O3PRb2 (No. 12), temperature: 300 / self-consistent phonons (a learned potential corrected by r2SCAN+rVV10, on DFT's structure as the potential relaxed it when warm) / S_vib (300 K, SCPH, r2SCAN-corrected MLIP): 165.0 J/(mol K) / temperature above which the structure is dynamically stable by SCPH with a machine-learning potential corrected to r2SCAN: 0.0 K / anharmonicity score at room temperature for classical nuclei from SCPH with an r²SCAN-corrected ML potential: 0.22
In3Rh2Ti3 (No. 189), temperature: 300 / self-consistent phonons (a learned potential corrected by r2SCAN, on DFT's structure as the potential relaxed it when warm) / S_vib (300 K, SCPH, r2SCAN-corrected MLIP): 276.8 J/(mol K) / temperature above which the structure is dynamically stable by SCPH with a machine-learning potential corrected to r2SCAN: 0.0 K / anharmonicity score at room temperature for classical nuclei from SCPH with an r²SCAN-corrected ML potential: 0.18
As2Cd2Sr (No. 164), temperature: 300 / self-consistent phonons (a learned potential corrected by r2SCAN+rVV10, on DFT's structure as the potential relaxed it when warm) / S_vib (300 K, SCPH, r2SCAN-corrected MLIP): 206.5 J/(mol K) / temperature above which the structure is dynamically stable by SCPH with a machine-learning potential corrected to r2SCAN: 0.0 K / anharmonicity score at room temperature for classical nuclei from SCPH with an r²SCAN-corrected ML potential: 0.25
chalcopyrite CuGaS2 (I-42d) / self-consistent phonons (a learned potential corrected by r2SCAN, on DFT's structure as the potential relaxed it when warm) / S_vib (300 K, SCPH, r2SCAN-corrected MLIP): 117.6 J/(mol K) / SCPH phonon free energy at room temperature using a machine-learned potential corrected to r2SCAN: -5.2 meV/atom / SCPH volume V at room temperature with an interatomic potential corrected to the r2SCAN level: 18.79 A^3/atom / SCPH anharmonicity parameter σ at room temperature with an interatomic potential corrected to the r2SCAN level: 0.251 [lab value: volume 18.75 Å³/atom (diffraction)]